First-principles data

a hybrid's calculation of manganese's light (HSE06 ΔSCF on r2SCAN+U's structure, scaled to measurement) gives orthorhombic magnesium zinc tin oxide MgZnSnO₄ [Imma, #74] a Mn²⁺ photoluminescence (PL) energy of 2.46 eV.
Experimentally, Li3PO4 (phase not stated) has a formation enthalpy of -2095.8 kJ/mol (298.15 K). r2SCAN meta-GGA gives γ-trilithium phosphate a formation energy per atom of -2.6 eV per atom.
r2SCAN meta-GGA gives triclinic Li₆Zn₃P₄S₁₆ [P1, #1] a total magnetic moment per atom of 0.0 Bohr magnetons per atom.
In the lab, TaS2 (P-3m1) shows a density of 7.16 g/cm³ (1s, x-ray). In the lab, TaS2 (phase not stated) shows a cohesive energy of 5.87 eV per atom. r2SCAN+rVV10 gives 1T-tantalum(IV) sulfide a ρ_calc of 6.98 g/cm^3, a formation energy ΔEcp relative to the most competing phases of 24 meV per atom, a cohesive energy of the solid of 5.97 eV per atom and a total DOS at the Fermi energy of 0.50 per eV per atom.
PET-MAD-S 1.6 (machine-learned potential) predicts that hexagonal Al-Cu compound AlCu [P6₃/mmc, #194] has a K0 of 107 GPa.
r2SCAN meta-GGA predicts that cubic Sr₂EuSbO₆ [Fm3̄m, #225] has a formation energy per atom of -2.7 eV per atom.
r2SCAN+U gives rhombohedral nickel oxide Ni₁₃O₁₄ [R3̄, #148] a ρ_calc of 6.51 g/cm^3 and a total DOS at the Fermi energy of 0.24 per eV per atom.
HSE06 with spin-orbit coupling predicts that Li2Hg2GeTe5 [C2] has an energy gap Eg from the HSE06 hybrid functional with spin–orbit interaction of 1.12 eV, a spin-orbit split-off energy ΔSO (HSE06) of 0.902 eV, a spin splitting at the top of the valence band with the HSE06 hybrid functional of 22 meV, a VBM Rashba splitting coefficient calculated with HSE06 of 0.68 eV Å, a fraction of the valence-band-edge spin texture along a single axis (HSE06) of 97 % and a HSE06 overall share of valence-band-edge spins along a single axis of 88 %.
r2SCAN+rVV10, from the Fermi surface gives tetragonal Re-Cu-Al compound ReCuAl [P4/nmm, #129] an average Drude plasma frequency of 4.26 eV.
r2SCAN meta-GGA predicts that Dy2Sc2S5 [C2/m] has a K0 of 82 GPa.
r2SCAN+rVV10 predicts that triclinic TlAlSi₂S₆ [P1, #1] has a ρ_calc of 3.56 g/cm^3, a formation energy ΔEcp relative to the most competing phases of -27 meV per atom and a cohesive energy of the solid of 4.32 eV per atom.
In experiments on unstrained Ag (Fm-3m), the plasma energy is 9.01 eV (Drude fit by eye to infrared optical constants). AM05 gives elemental silver (+3% shear strain between [110] and [001]) an electronic density of states near the Fermi level (within about 0.2 eV) of 0.257 states/eV per atom, an average Fermi velocity of 14.45 10⁵ m/s, a Drude ħω_p (rms average over x, y and z) of 9.292 eV, an orientationally averaged ρλ figure of merit of 8.416 10⁻¹⁶ Ω m² and a τ of 1.366 GPa.